Crystal & Symmetry & Theory & Remark & Result & measured \\
\hline
MgRhSn3 & C2/m & DFT-r2SCAN & - & ε_2 at 3 eV excluding the intraband (Drude) term 18; ε_2 at 5 eV excluding the intraband (Drude) term 6.5 & - \\
Sr2Nb2O7 & Cmcm & DFT-r2SCAN & has imaginary modes; without LO-TO splitting & highest optical phonon frequency at Γ 858 1/cm & Sr2Nb2O7 (Cmc21): highest zone-centre phonon 864.9 cm⁻¹ (300 K, Raman scattering) \\